First-principles data

* half-Heusler ScNiSb, external pressure of 10 GPa: PBEsol lowest Γ-point phonon frequency excluding acoustic modes (imaginary reported as negative) 232.6 cm⁻¹, average κL at 300 K 24.13 W/(m K), average lattice thermal conductivity of the isotopically pure crystal at 300 K 25.15 W/(m K) [lab value: ScNiSb (F-43m) at ambient pressure: thermal conductivity = 8.1 W/(m K) (295 K, measured total)]
* HgZn₂SSe₂ [I-4m2, no. 119]: PBE lowest Γ-point phonon frequency excluding acoustic modes (imaginary reported as negative) 29.87 cm⁻¹
* TiNbCu₂ intermetallic [Pmmm, no. 47]: PET-OMat-S (machine-learned potential) lowest Γ-point phonon frequency excluding acoustic modes (imaginary reported as negative) 115.4 cm⁻¹
* W₂CSi [P-6m2, no. 187]: PBEsol lowest Γ-point phonon frequency excluding acoustic modes (imaginary reported as negative) 145.2 cm⁻¹, ρab (phonon-limited, 300 K) 25.38 μΩ-cm, ρph(300 K) along c 11.66 μΩ-cm, electron-phonon coupling constant λ 0.310, 300 K electron mean free path 8.770 nm
* titanium tungsten nitride (TiWN) [I4₁md, no. 109]: PBEsol lowest Γ-point phonon frequency excluding acoustic modes (imaginary reported as negative) 122.8 cm⁻¹, ρab (phonon-limited, 300 K) 35.47 μΩ-cm, ρph(300 K) along c 54.23 μΩ-cm, electron-phonon coupling constant λ 0.463, 300 K electron mean free path 3.831 nm
* TiTaNb2N4 [P4mm]: PET-OMat-S (machine-learned potential) lowest Γ-point phonon frequency excluding acoustic modes (imaginary reported as negative) 80.85 cm⁻¹
* potassium nickel fluoride (K₂NiF₆) [Fm-3m, no. 225], keeping the Rb₂NiF₆ lattice: PBE lowest Γ-point phonon frequency excluding acoustic modes (imaginary reported as negative) -37.25 cm⁻¹, direction-averaged optical dielectric constant 2.144, directionally averaged long-wavelength refractive index 1.464, birefringence Δn (ne − no) 0.000
* lead magnesium sulfide (PbMgS₂) [P3m1, no. 156]: LDA lowest Γ-point phonon frequency excluding acoustic modes (imaginary reported as negative) 16.73 cm⁻¹
* calcite-type InBO₃: PBEsol lowest Γ-point phonon frequency excluding acoustic modes (imaginary reported as negative) 149.5 cm⁻¹, average κL at 300 K 15.79 W/(m K), κ_lat ⊥ c at 300 K 15.86 W/(m K), lattice thermal conductivity in the c direction at 300 K 15.67 W/(m K), average lattice thermal conductivity of the isotopically pure crystal at 300 K 15.93 W/(m K)
* SrCd₄ intermetallic [I4/mmm, no. 139]: r2SCAN lowest Γ-point phonon frequency excluding acoustic modes (imaginary reported as negative) 48.94 cm⁻¹
* Mo₂CSi [Pmm2, no. 25]: MACE-MPA-0 (machine-learned potential) (remark: doubtful: it relaxed to a cell whose proportions differ from the given one's by over 8%) lowest Γ-point phonon frequency excluding acoustic modes (imaginary reported as negative) 119.1 cm⁻¹
* cubic perovskite KTaO₃, -3.6% biaxial strain parallel to (001): PBEsol lowest Γ-point phonon frequency excluding acoustic modes (imaginary reported as negative) -200.4 cm⁻¹
* TiTaMo2 [P4mm]: MACE-MPA-0 (machine-learned potential) lowest Γ-point phonon frequency excluding acoustic modes (imaginary reported as negative) 117.4 cm⁻¹
* Zn₂SSe [P3m1, no. 156], +0.8% biaxial strain parallel to (0001): SevenNet-0 (machine-learned potential) lowest Γ-point phonon frequency excluding acoustic modes (imaginary reported as negative) 67.85 cm⁻¹
* rock-salt ScSb [Fm-3m], -1% biaxial strain in the (110) plane: MACE-MPA-0 (machine-learned potential) lowest Γ-point phonon frequency excluding acoustic modes (imaginary reported as negative) 196.7 cm⁻¹
* zirconium ruthenium nitride (ZrRuN) [P4/nmm, no. 129]: SevenNet-l3i5 (machine-learned potential) lowest Γ-point phonon frequency excluding acoustic modes (imaginary reported as negative) -143.2 cm⁻¹
* AuGa2 [Fm-3m], -2.4% uniaxial strain along [001]: CHGNet 0.3.0 (machine-learned potential) lowest Γ-point phonon frequency excluding acoustic modes (imaginary reported as negative) 37.79 cm⁻¹
* Ti [P6/mmm, no. 191], external pressure of 8 GPa: r2SCAN lowest Γ-point phonon frequency excluding acoustic modes (imaginary reported as negative) 159.7 cm⁻¹, ρab (phonon-limited, 300 K) 48.30 μΩ-cm, ρph(300 K) along c 46.66 μΩ-cm, electron-phonon coupling constant λ 0.441, 300 K electron mean free path 3.472 nm [lab value: Ti (P63/mmc) at ambient pressure: resistivity = 48 μΩ cm (single crystal, along c, 273 K), electron–phonon coupling constant = 0.38 (by McMillan's formula, from Tc and Debye temperature, mu* = 0.13); Ti (α, hexagonal close-packed, P63/mmc) at ambient pressure: resistivity = 45.35 μΩ cm (single crystal, in the basal plane, 298 K)]
* rock salt ZrN, +1.6% biaxial strain parallel to (001): PET-OMAD-S (machine-learned potential) lowest Γ-point phonon frequency excluding acoustic modes (imaginary reported as negative) 455.1 cm⁻¹
* barium aluminum silicide (BaAl₂Si₂) [I4/mmm, no. 139]: PBEsol lowest Γ-point phonon frequency excluding acoustic modes (imaginary reported as negative) 122.5 cm⁻¹
* WTaGe₂Si₂ [P4/mmm, no. 123]: PBEsol lowest Γ-point phonon frequency excluding acoustic modes (imaginary reported as negative) 128.1 cm⁻¹, ρab (phonon-limited, 300 K) 13.50 μΩ-cm, ρph(300 K) along c 35.57 μΩ-cm, electron-phonon coupling constant λ 0.210, 300 K electron mean free path 13.19 nm
* antifluorite Li₂O, strained +1.5% in shear between [001] and [110]: rigid-ion Morse (force field) lowest Γ-point phonon frequency excluding acoustic modes (imaginary reported as negative) 483.2 cm⁻¹
* HgZn2S3 [P3m1]: PBEsol lowest Γ-point phonon frequency excluding acoustic modes (imaginary reported as negative) 31.36 cm⁻¹
* wurtzite BN, -1% biaxial strain parallel to (10-10): PBEsol lowest Γ-point phonon frequency excluding acoustic modes (imaginary reported as negative) 468.4 cm⁻¹, average κL at 300 K 792.3 W/(m K), κ_lat ⊥ c at 300 K 808.0 W/(m K), lattice thermal conductivity in the c direction at 300 K 760.9 W/(m K), average lattice thermal conductivity of the isotopically pure crystal at 300 K 1446 W/(m K) [lab value: unstrained BN (P63/mmc): thermal conductivity = 3.3 W/(m K) (along c, 295 K, thermoreflectance); unstrained BN (h-BN, P63/mmc): thermal conductivity = 602 W/(m K) (in the basal plane, 298 K, trilayer, uncertainty 247); unstrained BN (phase not stated): thermal conductivity = 60 W/(m K) (ceramic, 298 to 373 K)]